Simulation summary

Compound & Space group & System & Theory & Result & lab value \\
\hline
BaMgAg2V2O8 & P-3 & - & HSE06+BSE & binding energy of the lowest zero-momentum exciton 0.991 eV; first bright exciton energy EX 3.761 eV; n(589 nm) with excitonic effects 2.167 & - \\
AlMo4N5 & P6_3/mmc & - & DFT (r2SCAN) & magnetic moment 0.0 Bohr magnetons per atom & - \\
ScTi6Sn4 & R-3m & 119Sn Mössbauer spectrum & DFT (r2SCAN) & mean isomer shift δ with respect to CaSnO3 or SnO2 1.70 mm/s & - \\
HgMg4Se2Te3 & R3m & uniaxial strain ∥ [11-20]: +1.6% & GW (G0W0@r2SCAN) & theoretical minimum direct band gap 1.768 eV & - \\
Sr8RhAu2 & C2/m & - & DFT (r2SCAN) & formation energy per atom -0.4 eV/atom & - \\
ZrTiAs & I4/mmm & - & DFT (r2SCAN) & main component Vzz of the EFG tensor at Zr -5.99 ×10²¹ V/m²; Zr quadrupolar asymmetry parameter ηQ 0.00; absolute value of eQV_zz/h at the zirconium nucleus 25.5 MHz; highest zero-field quadrupole resonance frequency of the Zr nuclei 7.65 MHz; main component Vzz of the EFG tensor at Ti -3.03 ×10²¹ V/m²; Ti quadrupolar asymmetry parameter ηQ 0.04 & - \\
CsRbH2Cl4 & I422 & - & DFT (r2SCAN) & atomic volume 28 Å³ per atom & - \\
Na2O & Fm-3m & - & PBE+D3 & atomic volume 14 Å³ per atom & volume = 14.25 Å³/atom (diffraction) \\